chalcopyrite AgAlS2 (I-42d) by MS0 => cell volume per atom 21.3 Å³/atom; vs lab value: volume = 20.80 Å³/atom (diffraction)
AtFSr (P4/nmm) by r²SCAN+rVV10 => ab-plane effective electron mass 0.24 m_e, effective electron mass in the c direction 0.28 m_e
hexagonal ZrNi3(10-10) deposited on rhombohedral Bi2Se3(0001) by r²SCAN+rVV10 with HSE06 band edges (remark: this method failed a lab check: a barrier's change between two metals on one substrate) => Schottky barrier to the valence band 0.64 eV
HfSnTe3 (Pnma), 119Sn Mössbauer spectrum by r²SCAN+rVV10 => isomeric shift of Sn referred to CaSnO3 or SnO2 3.28 mm/s, quadrupole splitting (QS) at the Sn site 0.68 mm/s, electric field gradient Vzz at Sn -7.75 ×10²¹ V/m², quadrupole asymmetry parameter for tin 0.63
LaPt2 (P6/mmm) by r²SCAN => Weiss temperature θW 91 K
Ga5HfMn2 (I4/mmm) by r²SCAN => bulk modulus K 99 GPa
Br8Sn2TlV (P-1) by r²SCAN+U+rVV10 => fully spin-polarised energy range at the top of the valence band 0.08 eV, energy separation between the spin-up and spin-down conduction band minima 1.29 eV
BeCd3S2Se2 (R3m) by HSE => calculated bandgap 0.58 eV
ordered Mg0.5Cd0.5GeO3 (C2/c) by r²SCAN => electron m* at 5° relative to the c axis 0.32 m_e, effective mass of electrons along the crystallographic b axis 0.33 m_e, electron effective mass at 5° from the normal to the bc plane 0.34 m_e
GaNb4Se8 (F-43m), compare: mixture by LDA => LDA equilibrium volume 20.89 Å³/atom, LDA formation energy -0.852 eV/atom, LDA max. site moment 0.00 Bohr magnetons; vs lab value: volume = 21.76 Å³/atom (diffraction)
CoHf2Zr (P4/mmm) by r²SCAN => mean atoms-in-molecules (AIM) charge on Hf 0.55 e, mean atoms-in-molecules (AIM) charge on Zr 0.33 e, mean atoms-in-molecules (AIM) charge on Co -1.43 e
CoHfRhZn (F-43m) by r²SCAN => density of states at the Fermi level with spin-orbit coupling 0.26 per eV per atom, cohesion energy calculated with SO coupling 4.88 eV/atom
CsGeSe4Sm (P2_12_12_1) by GGA-PBE => enthalpy of formation -1.17 eV/atom
Ge2Hf3N2 (P-3m1) by r²SCAN => cell volume per atom 14.8 Å³/atom
NTi3Zr (Pm-3m) by r²SCAN => reflection dip wavelength λ_dip 740 nm, reflectance at the local minimum of the reflection spectrum 53 %
ordered Hg0.25Zn0.75S (Pmn2_1) by r²SCAN shifted to the HSE06 gap => long-wavelength limit of the optical refractive index n∞ 2.39, electronic dielectric constant 5.73, refractive index at 589 nm 2.55, birefringence Δn at long wavelengths 0.030, birefringence Δn at 589 nm 0.034, threshold energy for direct absorption of 1 per micrometer 2.47 eV
AlMn3Y2 (R-3m) by r²SCAN => G-modulus 49.1 GPa, elastic modulus 117 GPa, Poisson ratio 0.19, mass per unit volume 5.03 g cm⁻³, inverse volume compressibility 63.7 GPa, universal anisotropy 0.08
ZrPt2Zn2 (P21/m) by r²SCAN => ρλ product along the least favorable axis 24.2 ×10⁻¹⁶ Ω m²
CoMgRhTi (F-43m) by r²SCAN => density of states at the Fermi level 0.35 per eV per atom
Nd3O7Ru (Amm2) by r²SCAN (remark: 4f levels left out) => E_hull 0.0 meV/atom, mass per unit volume 6.97 g cm⁻³, total magnetic moment without the 4f contribution 0.00 μB per formula unit
Na2O7Si2Zn2 (Ama2), (100)-oriented surface by r²SCAN => valence band maximum below the vacuum level 5.69 eV
Cu2Se3Si (Cc) by r²SCAN => 3d orbital population per Cu atom (occupied states) 9.8, band center ε_3d − E_VBM of occupied Cu states -2.07 eV, 3p orbital population per Si atom (occupied states) 2.3, 4p orbital population per Se atom (occupied states) 4.6, band center ε_4p − E_VBM of occupied Se states -4.23 eV
Hg2GeTe4 (I-4), -2% biaxial strain in the (100) plane by HSE => calculated bandgap 0.76 eV; vs lab value: unstrained Hg2GeTe4 (I-4): band gap = 0.4 eV (polycrystal, Goldsmid-Sharp estimate from the measured Seebeck maximum)
Pd3In (Pm-3m), In and Pd on each other's sites, charge: 0 by r²SCAN => energy cost of swapping two nearby atoms 0.61 eV